* Ag2NpI8 (C2/m, #12): r²SCAN+rVV10 magnetic moment 0.0 μB per atom
* hcp aluminium (P63/mmc, #194): HSE06 hybrid DFT elastic constant C33 118.3 GPa, elastic constant C44 12.39 GPa, Poisson's ratio (Hill average) 0.384, longitudinal speed of sound in a polycrystal 6.217 km/s, transverse speed of sound in a polycrystal 2.701 km/s, elastic Debye temperature 357.5 K; vs experiment: Al (Fm-3m): Poisson's ratio = 0.34 (bulk), longitudinal speed of sound = 6320 m/s (acoustic wave velocities), transverse speed of sound = 3.08 km/s (polycrystal, 293 K); Al (fcc, Fm-3m): Debye temperature = 394 K (mean value)
* La2Ni6B (R-3m, #166): r2SCAN meta-GGA states at the Fermi level 0.31 per eV per atom
* Na5TlO4 (Pbca, #61): r2SCAN meta-GGA electron density of states mass 0.40 m_e, effective density of conduction states at 300 K 6.4e+18 per cm³, distance to the next conduction band 1.15 eV, hole mass 33 m_e, hole density of states mass 18 m_e, effective density of valence states at 300 K 1.9e+21 per cm³
* Ba3Pt2Sb4 (C2/m, #12): r²SCAN+rVV10 electrons per atom (filled shells, Sb 5p) 4.0, band centre from the Fermi level (filled shells, Sb 5p) -2.91 eV
* LiTaH4 (P4/mmm): r2SCAN meta-GGA unscreened plasma energy of free electrons 3.16 eV, least unscreened plasma energy over polarisations 1.19 eV, lowest plasmon 7.56 eV, plasmonic quality −ε1/ε2 at 633 nm 0.06, sunlight absorbed by an opaque piece 56 %, daylight through a 10 nm film 38 %
* Mg6Ti2NbPb3 (C2/m, #12): HISS volume 20 Å³ per atom
* ZrIr(1 3 1) surface (Cmcm, #63): r2SCAN meta-GGA work function 4.1 eV
* BaLa2ZnS5 (I4/mcm, #140), barium on the lanthanum site (Ba_La), in the growth regime where the defect forms most readily: r²SCAN with HSE06 band edges (remark: further charges may be stable) formation energy with Fermi level in mid gap 0.23 eV
* Ba3ZnGa (Cmcm, #63): r²SCAN+rVV10 spin polarisation of the current, negative for the minority spin 0.00 %, root-mean-square Fermi velocity 4.45 10⁵ m/s, lowest plasma frequency of any direction 1.54 eV, resistivity times mean free path 29.3 10⁻¹⁶ Ω m², resistivity times mean free path, along the best axis 21.0 10⁻¹⁶ Ω m², resistivity times mean free path, along the worst axis 105.8 10⁻¹⁶ Ω m²
* Cd2GeSiN4 (I-4, #82), with the lattice vectors of Zn2GeSiN4: r2SCAN meta-GGA lowest optical phonon at the zone centre (negative if imaginary) 109.1 cm⁻¹, mean electronic relative permittivity 5.254, long-wavelength refractive index (mean over directions) 2.292, birefringence (extraordinary less ordinary index) -0.026
* Cu2SiSe3 (Cmc21, #36), electrons in the conduction band: r²SCAN with spin–orbit coupling (remark: The undoped crystal's own electrons and holes change the coefficient by 10 μV/K or more up to 10¹⁸ per cm³ at 900 K, and the second set's often at heavier doping and lower temperature too. Those values hang on the gap, and on giving electrons and holes the same relaxation time. r2SCAN usually makes a gap too narrow. HSE06 gives these bands a gap of 1.68 eV) highest power factor over relaxation time (with a coefficient of at least 100 microvolt per K, 300 K) 11 ×10¹⁰ W/(m K² s)
* Sc2PdZn5 (Cmcm, #63): r2SCAN meta-GGA interband ε2 (3 eV) 13, interband ε2 (5 eV) 7.5
* Sc5CoIn2 (Pbam, #55): r2SCAN meta-GGA mean Bader charge (Sc) 1.30 e, mean Bader charge (Co) -2.33 e, mean Bader charge (In) -2.09 e
* Ba2CuZn3Sn4 (P-4m2, #115): r2SCAN meta-GGA states at the Fermi level per eV per atom of its element (Ba 5d) 0.25, states at the Fermi level per eV per atom of its element (Cu 3d) 0.14, states at the Fermi level per eV per atom of its element (Zn 3d) 0.008, states at the Fermi level per eV per atom of its element (Sn 5s) 0.027, states at the Fermi level per eV per atom of its element (Sn 5p) 0.39
* CsAlF4 (P-62m): r²SCAN+rVV10 calculated band gap 8.0 eV
* MnFe3 (Pmm2, #25): r2SCAN meta-GGA log moment slope with log volume 0.44, hydrostatic bulk modulus 141 GPa
* Rh(111)/1L-α-In2Se3 (octahedral In down): r²SCAN+rVV10 with HSE06 band edges (remark: this method failed a lab check: a barrier's change between two contacts, against spectra) electron barrier -0.318 eV, hole barrier 1.856 eV
* Rb5AmO4 (Pmmn, #59): HSE06 hybrid DFT calculated band gap 1.8 eV
* LiAg3O2 (Ibam), holes: HSE06 with spin–orbit coupling highest power factor over relaxation time (with a coefficient of at least 100 microvolt per K, 300 K) 6.9 ×10¹⁰ W/(m K² s)
* SrIn2SnO6 (R-3), (11-20) surface, 8.3 Å film: DFT (PBEsol) surface electron affinity 4.6 eV
* Cu6AlGe (Pmm2, #25): r2SCAN meta-GGA electron phonon coupling lambda 0.29, three lowest branches share of lambda 25 %, superconducting temperature 0.00 K, superconducting temperature anisotropic 0.00 K, Sommerfeld coefficient with phonon enhancement 6.8 mJ/(K² mol of formula units), states of both spins at Fermi level 0.28 per eV per atom
* rosiaite-type lead metaantimonate: HSE06 hybrid DFT calculated least direct gap 3.75 eV, calculated band gap with spin-orbit coupling 3.21 eV; vs experiment: optical gap = 3.54 eV (taking the edge as indirect, at an unstated temperature, by diffuse reflectance, on a powder)
* zinc tellurite (Pbca, #61): r²SCAN with the gap of HSE06, with independent particles film's extinction coefficient k at 248 nm 0.20, film's refractive index n at 248 nm 2.73